## PaRuV2O8 (Cmmm)
r²SCAN+U shifted to the HSE06 gap results
calculated absorption edge offset above Eg: 0.04 eV
limiting efficiency of a 0.5-micrometre-thick solar cell based on the direct absorption spectrum: 29.2 %

## ZrIr2Co (P4/mmm), -3.6% biaxial strain in the (100) plane, other dimensions held
r2SCAN meta-GGA results
N(E) within ~0.2 eV of EF: 0.723 states/eV per atom
average electron speed at the Fermi level: 4.587 10⁵ m/s
strain energy Es: 78.11 meV atom⁻¹
average in-plane normal stress (+ tensile, − compressive): -26.02 GPa

## tetragonal LaVO₄ (P4/nbm, No. 125), at 600 kelvin
r2SCAN meta-GGA results
frequency at 50% cumulative lattice thermal conductivity for 100 nm grains: 94 1/cm
frequency at 90% cumulative lattice thermal conductivity for 100 nm grains: 424 1/cm

## low-pressure Mg₃BN₃, chromium substitutional on boron (Cr_B), 1-in-8 replacement
PBEsol+DMFT results
maximum long-time d-shell magnetic moment in the paramagnetic phase: 3.087 μB
highest instantaneous on-site magnetic moment of the d electrons: 3.310 μB

## rhombohedral Mg₂ZnNpO₆ (R3, No. 146), 237Np Mössbauer spectroscopy
r2SCAN meta-GGA results
δ(Np) relative to NpAl₂: -62 mm/s

## triclinic K₂RhPu₃O₁₂ (P1, No. 1)
r²SCAN+U results
principal EFG component Vzz at the Rh site: 2.72 ×10²¹ V/m²
(Vxx − Vyy)/Vzz at the Rh site: 0.30

## rhombohedral K₂Mn(OH)₆ (R-3, No. 148)
HSE06 hybrid DFT results
calculated bandgap: 4.6 eV

## orthorhombic KBa₅SiAsO₂ (Pmc2₁, No. 26)
r²SCAN+rVV10 results
average volume per atom: 30 Å3/atom

## SrCaCuGe2Si (Fmmm)
r2SCAN meta-GGA results
Sr-4d N(EF) per eV per Sr atom: 0.17
Ca-3d N(EF) per eV per Ca atom: 0.19
Cu-3d N(EF) per eV per Cu atom: 0.047
Ge-4s N(EF) per eV per Ge atom: 0.005
Ge-4p N(EF) per eV per Ge atom: 0.16
Si-3p N(EF) per eV per Si atom: 0.17

## YMg2Al6 (P6/mmm)
r2SCAN meta-GGA results
DOS at EF: 0.37 per eV per atom

## orthorhombic Si₂(CN₂)N₂ (Aea2, No. 41), tantalum substitutional on carbon (Ta_C)
r²SCAN with HSE06 band edges results
remark: further charges may be stable
number of unpaired electrons in the +1 charge state: 0.00
number of unpaired electrons in the 0 charge state: 1
number of unpaired electrons in the -1 charge state: 0.00
number of unpaired electrons in the -3 charge state: 0.00

## monoclinic C₁₀H₁₂CdO₈ (C2/c, No. 15)
r²SCAN+rVV10 results
elastic constant C11: 50.1 GPa
elastic constant C12: 18.4 GPa
elastic constant C13: 11.8 GPa
elastic constant C22: 29.2 GPa
elastic constant C23: 18.2 GPa
elastic constant C33: 26.0 GPa

## Rb3Bi2Cl6F3 (P-3m1)
r²SCAN+rVV10 results
rubidium 4p occupation number per atom: 6.0
band center ε_4p − E_VBM of occupied Rb states: -9.49 eV
bismuth 6s occupation number per atom: 1.9
band center ε_6s − E_VBM of occupied Bi states: -8.47 eV
bismuth 6p occupation number per atom: 1.3
band center ε_6p − E_VBM of occupied Bi states: -3.68 eV

## cubic Mg₅Pd₁₀Si₁₆ (F-43m, No. 216)
HSE06 + SOC results
intrinsic thermopower at 300 K: -77 uV/K
intrinsic thermopower at 600 K: -59 uV/K
intrinsic thermopower at 900 K: -47 uV/K

## hexagonal Hf₆AlGaP (P-6, No. 174)
MACE-MPA-0 (machine-learned potential) results
GH: 56.81 GPa
Young's modulus (Voigt–Reuss–Hill average): 148.4 GPa
elastic stiffness constant C11: 204.0 GPa
elastic stiffness constant C12: 83.62 GPa
elastic stiffness constant C13: 107.3 GPa
elastic stiffness constant C33: 148.9 GPa

## In2Ga3P4Sb (R3m)
HSE06 hybrid DFT results
calculated bandgap: 0.4 eV

## tetragonal Cd₄AsTe₂I (I-42m, No. 121)
r²SCAN+rVV10 results
average Bader charge of Cd: 0.61 e
average Bader charge of As: -0.72 e
average Bader charge of Te: -0.61 e
average Bader charge of I: -0.49 e

## Ag3Cu2NiIn2 (R3m), at 20 GPa
r2SCAN meta-GGA results
average volume per atom: 14 Å3/atom

## amorphous Si65N25H10 at 2.596 g/cm³
r²SCAN+rVV10 results
remark: a learned potential made the glass; this method failed its lab check; its conductivities tend to be low
Allen-Feldman thermal conductivity at 300 K: 0.806 W/(m·K)
thermal diffusivity κ/(ρc) at 300 K: 0.421 mm²/s

## orthorhombic Sc₁₆Mo₇SeO₄₈ (Fmmm, No. 69)
r²SCANh results
formation energy from the elements: -3.0 eV per atom

## hexagonal AlHfZn₄ (P6/mmm, No. 191)
HSE06 hybrid DFT results
remark: doubtful: it includes the strain energy of another functional's geometry
formation energy from the elements: -0.2 eV per atom

## orthorhombic Na₂PdSe₂ (Cmc2₁, No. 36)
r2SCAN meta-GGA results
constant-volume specific heat capacity at 298 K: 0.385 J g⁻¹ K⁻¹

## monoclinic PdZn (C2/m, No. 12)
r2SCAN meta-GGA results
formation energy from the elements: -0.5 eV per atom

## orthorhombic La₃LuSe₆ (Pnnm, No. 58), structure relaxed with r2SCAN+rVV10
HSE06 hybrid DFT results
calculated minimum direct energy gap: 1.00 eV
experimental value: band gap 1.26 eV (powder, diffuse reflectance)

## tetragonal Rh₂Ir₉Pt (P4/mmm, No. 123)
r2SCAN meta-GGA results
Rh-4d N(EF) per eV per Rh atom: 0.95
Ir-5d N(EF) per eV per Ir atom: 1.07
Pt-5d N(EF) per eV per Pt atom: 0.73

## R-3m KHoS2(10-14) on I-42d AgInSe2(110)
r²SCAN+rVV10 results
ideal work of separation: 0.539 J/m²
shortest distance across the interface: 2.54 Å
interfacial dipole shift: -1.63 eV

## rhombohedral NaMgScTeSe₂ (R3m, No. 160)
HSE06 hybrid DFT results
calculated minimum direct energy gap: 2.31 eV

## Sr2AsF (Pmmn)
r2SCAN meta-GGA results
net magnetization: 0.0 Bohr magnetons per atom

## MnS(100) on a Sb₂Se₃(101) substrate
r²SCAN+rVV10 with HSE06 band edges results
valence-band offset (MnS minus Sb₂Se₃): 0.82 eV
conduction-band offset (MnS minus Sb₂Se₃): 2.30 eV

## monoclinic RhSi (P2₁/c, No. 14), conduction electrons
r²SCAN + SOC results
remark: The undoped crystal's own electrons and holes change the coefficient by 10 μV/K or more up to 10²¹ per cm³ at 300 K, up to 10²¹ at 600 K and up to 10²¹ at 900 K, and the second set's often at heavier doping and lower temperature too. Those values hang on the overlap, and on giving electrons and holes the same relaxation time. HSE06 gives these bands no gap
(PF/τ)_max (300 K): 7.0 ×10¹⁰ W/(m K² s)
(PF/τ)_max (600 K): 16 ×10¹⁰ W/(m K² s)
(PF/τ)_max (900 K): 23 ×10¹⁰ W/(m K² s)

## orthorhombic ordered Cd₀.₂Zn₀.₈O (Imm2, No. 44), arsenic substitutional on oxygen (As_O) (next to 2 Cd and 2 Zn), 1-in-15 replacement
r2SCAN meta-GGA results
remark: doubtful: two programs disagree under PBEsol
net spin magnetic moment per cell: 1 μB
largest atomic spin magnetic moment: 0.322 μB

## monoclinic AgGa₁₁Sn (C2/m, No. 12)
r2SCAN meta-GGA results
worst-axis ρ0λ: 12.8 ×10⁻¹⁶ Ω m²